First-principles data

Ca10Ge16B6O51 [Pba2, #32] | r2SCAN+D3 | cell volume per atom: 11 Å³/atom
ytterbium [Fm-3m, #225] | vdW-DF3-opt2 | cell volume per atom: 33 Å³/atom; vs measured: Yb (P63/mmc): volume 41.63 Å³/atom (diffraction)
Zr2P3S [P4mm] | r2SCAN+rVV10 | cell volume per atom: 17 Å³/atom
TiRhAl2 [P-6m2] | PBEsol | cell volume per atom: 15 Å³/atom
CuInSe2 [P-4m2] | r2SCAN+rVV10 | cell volume per atom: 24 Å³/atom; vs measured: CuInSe2 (I-42d): volume 24.29 Å³/atom (diffraction)
Ca2Ag2Ge [C2/c] | r2SCAN | cell volume per atom: 23 Å³/atom
ZrMn2B4 [Imm2, #44] | PBEsol (remark: doubtful: it relaxed to a cell whose proportions differ from the given one's by over 8%) | cell volume per atom: 9 Å³/atom
SnGe2TeSe2 [Cmc2_1, #36] | r2SCAN+rVV10 | cell volume per atom: 28 Å³/atom
Sr2ZnAlIn2 [P1, #1] | HSE06 | cell volume per atom: 27 Å³/atom
Ba3Cu4Si4 [C2/m] | r2SCAN | cell volume per atom: 22 Å³/atom
La2MnSi2 [C2/m, #12] | r2SCAN | cell volume per atom: 24 Å³/atom
Ru2Al3 [I4/mmm, #139] | r2SCAN | cell volume per atom: 14 Å³/atom
Heusler Ru2MnGa [Fm-3m] | PBEsol | cell volume per atom: 13 Å³/atom
Rh5Ni2 [I4/mmm] | PBEsol | cell volume per atom: 13 Å³/atom
La4Se3O4 [Amm2, #38] | HSE06 | cell volume per atom: 21 Å³/atom; vs measured: volume 21.19 Å³/atom (diffraction)
Mg2CuZn [P4/mmm] | r2SCAN | cell volume per atom: 16 Å³/atom
Ti3Ir [Fm-3m, #225] | PBEsol (remark: not the ground state) | cell volume per atom: 15 Å³/atom; vs measured: Ti3Ir (Pm-3n): volume 15.71 Å³/atom (diffraction)
CaScPdPt [F-43m, #216] | r2SCAN | cell volume per atom: 19 Å³/atom
Ca2Sn2SeS3 [I4/mmm] | HSE06 | cell volume per atom: 25 Å³/atom
Ti3Nb2Mn [P2_1/m, #11] | r2SCAN | cell volume per atom: 17 Å³/atom
LaLiCdAs2 [P3m1], -0.75% biaxial strain in the (0001) plane | PET-OMAD-S (machine-learned potential) | cell volume per atom: 23 Å³/atom
CaNbVO6 [P-1], P-1 order with 67% unlike pairs | PBEsol (remark: doubtful: it relaxed to a cell whose proportions differ from the given one's by over 8%) | cell volume per atom: 13 Å³/atom
GeNb6O16 [Cc, #9] | r2SCAN | cell volume per atom: 12 Å³/atom
Rb2NaTaS4 [P-1, #2] | r2SCAN+rVV10 | cell volume per atom: 29 Å³/atom
diphosphorus trisulfide [P2_1/c, #14] | PET-MAD-S 1.6+D3(BJ) (machine-learned potential) | cell volume per atom: 23 Å³/atom
Y4Mg7Ge6 [C2/m, #12] | r2SCAN | cell volume per atom: 22 Å³/atom
TiTa3Se6 [P6_322, #182] | r2SCAN | cell volume per atom: 21 Å³/atom
VZn2Ga [P4/mmm, #123] | PET-OMat-S (machine-learned potential) | cell volume per atom: 14 Å³/atom
Li3UO4 [Cmmm, #65] | SevenNet-l3i5 (machine-learned potential) | cell volume per atom: 11 Å³/atom
V4LiCuC2 [P-6m2, #187] | PET-MAD-S 1.6 (machine-learned potential) | cell volume per atom: 12 Å³/atom
BaLaAuSeS2 [Cmcm] | r2SCAN+rVV10 | cell volume per atom: 27 Å³/atom
Cd2Hg3S3Se2 [Imm2, #44] | PBEsol | cell volume per atom: 26 Å³/atom